{"compound": "WC-type MoP", "method": "GGA-PBEsol", "orientation-averaged linear thermal expansion coefficient α_L(300 K) [ppm/K]": 5.172, "linear thermal expansion coefficient perpendicular to the c axis at room temperature [ppm/K]": 5.326, "CTE ∥ c at room temperature [ppm/K]": 4.864, "thermodynamic Grüneisen parameter γ_th at room temperature": 1.454, "C_p(300 K) [J/(mol K)]": 42.74, "entropy at 298.15 K [J/(mol K)]": 41.00}
{"compound": "P-AlTi3C", "method": "r²SCAN", "orientation-averaged linear thermal expansion coefficient α_L(300 K) [ppm/K]": 6.339, "thermodynamic Grüneisen parameter γ_th at room temperature": 1.297, "C_p(300 K) [J/(mol K)]": 104.40, "entropy at 298.15 K [J/(mol K)]": 108.25}
{"compound": "cubic Bi3In4P", "space_group": "#215", "method": "r²SCAN", "orientation-averaged linear thermal expansion coefficient α_L(300 K) [ppm/K]": 5.296, "thermodynamic Grüneisen parameter γ_th at room temperature": 0.574, "C_p(300 K) [J/(mol K)]": 193.20, "entropy at 298.15 K [J/(mol K)]": 366.56}
{"compound": "cubic NiS", "space_group": "#225", "method": "GGA-PBEsol", "orientation-averaged linear thermal expansion coefficient α_L(300 K) [ppm/K]": 14.16, "thermodynamic Grüneisen parameter γ_th at room temperature": 2.144, "C_p(300 K) [J/(mol K)]": 48.76, "entropy at 298.15 K [J/(mol K)]": 63.46, "lab value": "NiS (R3m): linear thermal expansion coefficient 14.5 10⁻⁶/K (295 K); NiS (millerite, R3m): standard entropy 53 J/(mol K) (298.15 K); NiS (phase not stated): heat capacity 11.26 cal/(mol K) (298 K)"}
{"compound": "rock-salt KBr", "space_group": "Fm-3m", "method": "GGA-PBEsol", "orientation-averaged linear thermal expansion coefficient α_L(300 K) [ppm/K]": 39.68, "thermodynamic Grüneisen parameter γ_th at room temperature": 1.598, "C_p(300 K) [J/(mol K)]": 51.86, "entropy at 298.15 K [J/(mol K)]": 96.30, "lab value": "linear thermal expansion coefficient 43 10⁻⁶/K (cubic, single crystal), Grüneisen parameter 1.49 (high-temperature limit, thermal expansion data), heat capacity 52.3 J/(mol K) (298 K), standard entropy 95.9 J/(mol K) (298.15 K, evaluated compilation)"}
{"compound": "monoclinic Nb2AlScO8", "space_group": "#3", "method": "r²SCAN", "orientation-averaged linear thermal expansion coefficient α_L(300 K) [ppm/K]": 4.746, "thermodynamic Grüneisen parameter γ_th at room temperature": 1.038, "C_p(300 K) [J/(mol K)]": 217.9, "entropy at 298.15 K [J/(mol K)]": 185.4}
{"compound": "cubic Sr2Ge", "space_group": "#225", "method": "GGA-PBEsol", "orientation-averaged linear thermal expansion coefficient α_L(300 K) [ppm/K]": 15.37, "thermodynamic Grüneisen parameter γ_th at room temperature": 1.227, "C_p(300 K) [J/(mol K)]": 74.55, "entropy at 298.15 K [J/(mol K)]": 134.34}
{"compound": "ScAl3", "space_group": "R-3m", "method": "PET-OMAD-S (machine-learned potential)", "orientation-averaged linear thermal expansion coefficient α_L(300 K) [ppm/K]": 14.95, "thermodynamic Grüneisen parameter γ_th at room temperature": 1.687, "C_p(300 K) [J/(mol K)]": 91.28, "entropy at 298.15 K [J/(mol K)]": 95.32, "lab value": "ScAl3 (Pm-3m): linear thermal expansion coefficient 16 10⁻⁶/K (polycrystal, 298 to 1173 K, push-rod dilatometry)"}
{"compound": "monoclinic Ga2AgCuO4", "space_group": "#10", "method": "r²SCAN", "orientation-averaged linear thermal expansion coefficient α_L(300 K) [ppm/K]": 6.948, "thermodynamic Grüneisen parameter γ_th at room temperature": 1.186, "C_p(300 K) [J/(mol K)]": 157.28, "entropy at 298.15 K [J/(mol K)]": 173.60}
{"compound": "B2 ZnY", "system": "P = 1 GPa", "method": "GGA-PBEsol", "orientation-averaged linear thermal expansion coefficient α_L(300 K) [ppm/K]": 11.26, "thermodynamic Grüneisen parameter γ_th at room temperature": 1.220, "C_p(300 K) [J/(mol K)]": 50.50, "entropy at 298.15 K [J/(mol K)]": 83.06}
{"compound": "tetragonal Zr2SiGeO8", "space_group": "#82", "method": "PET-OMAD-S (machine-learned potential)", "orientation-averaged linear thermal expansion coefficient α_L(300 K) [ppm/K]": 4.883, "thermodynamic Grüneisen parameter γ_th at room temperature": 1.134, "C_p(300 K) [J/(mol K)]": 210.7, "entropy at 298.15 K [J/(mol K)]": 178.6}
{"compound": "rocksalt SnSe", "space_group": "#225", "method": "GGA-PBEsol", "orientation-averaged linear thermal expansion coefficient α_L(300 K) [ppm/K]": 22.97, "thermodynamic Grüneisen parameter γ_th at room temperature": 2.459, "C_p(300 K) [J/(mol K)]": 51.52, "entropy at 298.15 K [J/(mol K)]": 94.80, "lab value": "SnSe (Pnma): standard entropy 86.2 J/(mol K) (298 K); SnSe (orthorhombic, Pnma): heat capacity 12.7 cal/(mol K) (300 K)"}
{"compound": "rhombohedral Al3Y", "space_group": "#166", "method": "r²SCAN", "orientation-averaged linear thermal expansion coefficient α_L(300 K) [ppm/K]": 13.27, "thermodynamic Grüneisen parameter γ_th at room temperature": 1.651, "C_p(300 K) [J/(mol K)]": 93.48, "entropy at 298.15 K [J/(mol K)]": 106.28}
{"compound": "chalcopyrite GaCuS2", "method": "GGA-PBEsol", "orientation-averaged linear thermal expansion coefficient α_L(300 K) [ppm/K]": 7.553, "thermodynamic Grüneisen parameter γ_th at room temperature": 0.972, "C_p(300 K) [J/(mol K)]": 90.12, "entropy at 298.15 K [J/(mol K)]": 117.52, "lab value": "linear thermal expansion coefficient 7.7 10⁻⁶/K, heat capacity 89.2 J/(mol K) (single crystal)"}
{"compound": "tetragonal AgCuB2S4", "space_group": "#82", "method": "PET-OMAD-S (machine-learned potential)", "orientation-averaged linear thermal expansion coefficient α_L(300 K) [ppm/K]": 7.939, "thermodynamic Grüneisen parameter γ_th at room temperature": 1.179, "C_p(300 K) [J/(mol K)]": 160.32, "entropy at 298.15 K [J/(mol K)]": 183.76}
{"compound": "tetragonal In4AuNi", "space_group": "#123", "method": "GGA-PBEsol", "orientation-averaged linear thermal expansion coefficient α_L(300 K) [ppm/K]": 15.28, "thermodynamic Grüneisen parameter γ_th at room temperature": 2.025, "C_p(300 K) [J/(mol K)]": 151.14, "entropy at 298.15 K [J/(mol K)]": 255.06}
{"compound": "cubic Sc3YS4", "space_group": "#221", "method": "GGA-PBEsol", "orientation-averaged linear thermal expansion coefficient α_L(300 K) [ppm/K]": 12.59, "thermodynamic Grüneisen parameter γ_th at room temperature": 1.926, "C_p(300 K) [J/(mol K)]": 187.04, "entropy at 298.15 K [J/(mol K)]": 221.84}
{"compound": "cubic ZrBa2GeO6", "space_group": "#225", "method": "r²SCAN", "orientation-averaged linear thermal expansion coefficient α_L(300 K) [ppm/K]": 7.913, "thermodynamic Grüneisen parameter γ_th at room temperature": 1.645, "C_p(300 K) [J/(mol K)]": 203.8, "entropy at 298.15 K [J/(mol K)]": 210.5}
{"compound": "tetragonal CuYOTe", "space_group": "#129", "method": "r²SCAN", "orientation-averaged linear thermal expansion coefficient α_L(300 K) [ppm/K]": 15.48, "thermodynamic Grüneisen parameter γ_th at room temperature": 1.851, "C_p(300 K) [J/(mol K)]": 92.68, "entropy at 298.15 K [J/(mol K)]": 137.20}
{"compound": "CuAu-type GaCuSe2", "method": "r²SCAN", "orientation-averaged linear thermal expansion coefficient α_L(300 K) [ppm/K]": 8.843, "thermodynamic Grüneisen parameter γ_th at room temperature": 1.048, "C_p(300 K) [J/(mol K)]": 95.28, "entropy at 298.15 K [J/(mol K)]": 144.08, "lab value": "GaCuSe2 (chalcopyrite, I-42d): linear thermal expansion coefficient 13.1 10⁻⁶/K (along a, 300 to 670 K)"}
{"compound": "rocksalt GaN", "method": "PET-OMAD-S (machine-learned potential)", "orientation-averaged linear thermal expansion coefficient α_L(300 K) [ppm/K]": 12.02, "thermodynamic Grüneisen parameter γ_th at room temperature": 2.467, "C_p(300 K) [J/(mol K)]": 40.96, "entropy at 298.15 K [J/(mol K)]": 38.98, "lab value": "GaN (P63mc): standard entropy 36.4 J/(mol K) (at 298 K, by low-temperature heat-capacity calorimetry); GaN (hexagonal, P63mc): linear thermal expansion coefficient 5.59 10⁻⁶/K; GaN (wurtzite, P63mc): heat capacity 36.8 J/(mol K) (300 K)"}
{"compound": "monoclinic Nb2InScO8", "space_group": "#3", "method": "r²SCAN", "orientation-averaged linear thermal expansion coefficient α_L(300 K) [ppm/K]": 4.043, "thermodynamic Grüneisen parameter γ_th at room temperature": 0.823, "C_p(300 K) [J/(mol K)]": 226.3, "entropy at 298.15 K [J/(mol K)]": 213.5}
{"compound": "tetragonal ZrSiS", "space_group": "#129", "method": "r²SCAN", "orientation-averaged linear thermal expansion coefficient α_L(300 K) [ppm/K]": 7.911, "thermodynamic Grüneisen parameter γ_th at room temperature": 1.450, "C_p(300 K) [J/(mol K)]": 66.45, "entropy at 298.15 K [J/(mol K)]": 69.21}
{"compound": "cubic Pt3Ru", "space_group": "#221", "method": "GGA-PBEsol", "orientation-averaged linear thermal expansion coefficient α_L(300 K) [ppm/K]": 7.907, "thermodynamic Grüneisen parameter γ_th at room temperature": 2.528, "C_p(300 K) [J/(mol K)]": 101.76, "entropy at 298.15 K [J/(mol K)]": 149.76}